Task: estimate the r2SCAN meta-GGA result for Fe4Co2IrPd [P4/mmm].
Answer: volume 12.7 Å³ per atom

Task: estimate the rev-vdW-DF2 result for ReTiS2Se2 [P3m1, trigonal].
Answer: volume 19.6 Å³ per atom

Q: What does r²SCAN+rVV10 give for TiNa2O3 [P21/c, monoclinic]?
A: The volume is 13.1 Å³ per atom.

Q: What does r2SCAN meta-GGA give for Ga8Pd9La2 [R-3m, rhombohedral]?
A: The volume is 17.0 Å³ per atom.

Task: estimate the r²SCAN+rVV10 result for ZnCdS2 [I-42d, tetragonal].
Answer: volume 22.0 Å³ per atom

Task: estimate the r2SCAN meta-GGA result for Mn7W2B6 [P-421m, tetragonal].
Answer: volume 9.6 Å³ per atom

Q: What does r2SCAN meta-GGA give for hcp Cd [P63/mmc] (remark: doubtful: it relaxed to a cell whose proportions differ from the given one's by over 8%)?
A: The volume is 21.8 Å³ per atom.
Experimentally, Cd (P63/mmc) has a volume of 21.59 Å³/atom (diffraction).

Q: What does r2SCAN meta-GGA give for AlY3 [Pm-3m, cubic]?
A: The volume is 27.6 Å³ per atom.